First-principles data

r2SCAN meta-GGA gives SrCaCu (Cmcm, orthorhombic) a quadrupole coupling size (Ca) of 1.58 MHz, a highest NQR line (Ca) of 0.313 MHz, a field gradient Vzz (Cu) of 3.02 ×10²¹ V/m², a field gradient's asymmetry (Cu) of 0.99, a quadrupole coupling size (Cu) of 16.1 MHz and a highest NQR line (Cu) of 9.25 MHz.
DFT (PBEsol) predicts that Hf3TiBi2As2 (P3m1) has a volume of 21.2 Å³/atom.
r2SCAN+U gives CoGaGeO5 (P-1, triclinic) a theoretical least direct gap of 2.56 eV.
DFT (PBEsol) gives Al3Ga (Pm-3m, cubic) a density of states within about 0.2 eV of the Fermi level of 0.392 states/eV per atom, a mean Fermi velocity of 12.38 10⁵ m/s, a shear modulus (Hill average) of 14.64 GPa, a Young's modulus (Hill average) of 41.24 GPa, an elastic constant C11 of 86.44 GPa and an elastic constant C12 of 69.38 GPa.
r2SCAN meta-GGA gives BiMgIO6 (P312, trigonal) (T = 300 K) a frequency below which heat is carried (50%) of 61 cm-1 and a frequency below which heat is carried (90%) of 342 cm-1.
r2SCAN+rVV10 predicts that Rb2TeI4Br2 (C2/m, monoclinic) has an energy of formation of -0.98 eV/atom.
r2SCAN meta-GGA gives CuAmF6 (Fm-3m, cubic) an effective density of valence states at 300 K of 2.1e+20 per cm³, a distance to the next valence band of its spin of 0.41 eV and a distance to the valence top of the other spin of 0.92 eV.
r2SCAN with spin–orbit coupling predicts that ScAl2CON (R-3m) (remark: The undoped crystal's own electrons and holes change the coefficient by 10 μV/K or more up to 10¹⁹ per cm³ at 600 K and up to 10²⁰ at 900 K, and the second set's often at heavier doping and lower temperature too. Those values hang on the gap, and on giving electrons and holes the same relaxation time. r2SCAN usually makes a gap too narrow. HSE06 gives these bands a gap of 1.08 eV) has a undoped conductivity over relaxation time (a, 300 K) of 0.0018 ×10¹⁸ per Ω m s, a undoped conductivity over relaxation time (a, 600 K) of 0.30 ×10¹⁸ per Ω m s, a undoped conductivity over relaxation time (a, 900 K) of 1.9 ×10¹⁸ per Ω m s, a undoped conductivity over relaxation time (c, 300 K) of 0.00015 ×10¹⁸ per Ω m s, a undoped conductivity over relaxation time (c, 600 K) of 0.011 ×10¹⁸ per Ω m s and a undoped conductivity over relaxation time (c, 900 K) of 0.038 ×10¹⁸ per Ω m s.
r2SCAN meta-GGA predicts that Y2Ni4ZnSi3 (P-4m2) has a bulk modulus of 142 GPa.
r2SCAN meta-GGA gives LiAc2NpS6 (P21/c, monoclinic) a mean Bader charge (Li) of 0.90 e, a mean Bader charge (Ac) of 2.12 e, a mean Bader charge (Np) of 2.01 e and a mean Bader charge (S) of -1.19 e.
r2SCAN meta-GGA gives the YAgSn2S4(10-1) surface (P2/m, monoclinic) (top layer a half-occupied layer of AgSn, then S) a tensile surface stress averaged over directions of -0.4 N/m.
r2SCAN+rVV10 gives UHBr6 (P-1, triclinic) a field gradient Vzz (H) of 0.53 ×10²¹ V/m², a field gradient's asymmetry (H) of 0.12, a quadrupole coupling size (H) of 0.037 MHz and a highest NQR line (H) of 0.029 MHz.
r2SCAN meta-GGA gives BaLaMnS4 (Cmcm) a quadrupole coupling size (La) of 45.6 MHz, a highest NQR line (La) of 9.73 MHz, a field gradient Vzz (Mn) of 2.13 ×10²¹ V/m², a field gradient's asymmetry (Mn) of 0.07, a quadrupole coupling size (Mn) of 17.0 MHz and a highest NQR line (Mn) of 5.09 MHz.
r2SCAN with hybrid band edges predicts that the amorphous B0.7Y0.3O1.5/GaN interface (remark: a learned potential made the glass) has a hole barrier of 1.546 eV.
MACE-MPA-0+D3(BJ) (machine-learned potential) predicts that Bi3AsS6 (R3m, rhombohedral) has a volume of 24.3 Å³/atom.
HSE06 hybrid DFT predicts that a neutral vacant Ti site (site 3 of 3) in HfTi3C2Si2 (Pm, monoclinic) (32 atoms per supercell) has a density of states within about 0.4 eV of the Fermi level of 0.314 states/eV per atom.
r2SCAN+rVV10 predicts that TaV3Te8 (P-6m2, hexagonal) has a density of 7.11 g/cm³, an energy above competing phases of 111 meV/atom, a cohesive energy of 4.00 eV/atom and a states at Fermi level of 0.30 per eV per atom.
r2SCAN meta-GGA predicts that ScRhO3 (Cmcm) has a mean Bader basin volume (Sc) of 8.2 Å³, a mean Bader basin volume (Rh) of 11.6 Å³ and a mean Bader basin volume (O) of 10.2 Å³.
SCAN predicts that YScCu2Ge2 (P3m1, trigonal) (remark: doubtful: it includes the strain energy of another functional's geometry) has an energy of formation of -0.78 eV/atom.
r2SCAN+rVV10 predicts that Sr4Bi2O (I4mm, tetragonal) has a hole mass (in the ab plane) of 0.29 m_e and a hole mass (along c) of 1.6 m_e.
r2SCAN meta-GGA predicts that NdGa (Cmcm) has a unscreened plasma energy of free electrons of 2.97 eV, a least unscreened plasma energy over polarisations of 2.63 eV, a lowest plasmon of 12.86 eV, a sunlight absorbed by an opaque piece of 52 %, a daylight through a 10 nm film of 34 % and a width of hyperbolic range of 0.00 eV.
DFT (PBEsol) predicts that YGe3 (Pm-3m, cubic) has a lowest optical phonon at the zone centre (negative if imaginary) of 36.55 cm⁻¹.
Measurements on unstrained YVO4 (I41/amd) find a volume of 13.28 Å³/atom (diffraction). PET-OMat-S (machine-learned potential) gives scheelite-type yttrium orthovanadate (uniaxial [001] strain of +2%) a volume of 12.3 Å³/atom.
r2SCAN meta-GGA predicts that Ba2MgGa3Al4 (P-4m2) has a colour CIELAB (L*) of 81, a colour CIELAB (a*) of 1, a colour CIELAB (b*) of -2 and a colour CIELAB (C*) of 2.